orthorhombic perovskite SrRuO3: theory against experiment

Lattice thermal conductivity at 300 K: calculated: r²SCAN 4.5 W/(m K) | lab: 5.97 W/(m K) (thermal conductivity, perovskite)
Shear modulus: calculated: r²SCAN 77.3 GPa; GGA-PBEsol 80 GPa | lab: 60.1 GPa (sound velocities)
Bulk modulus: calculated: r²SCAN 123 GPa; GGA-PBEsol 144 GPa | lab: 192 GPa (orthorhombic perovskite, powder, 300 K, high-pressure XRD equation of state); 171.7 GPa (polycrystal, 97% dense, ultrasonic pulse-echo); 171.5 GPa (polycrystal, speeds of sound)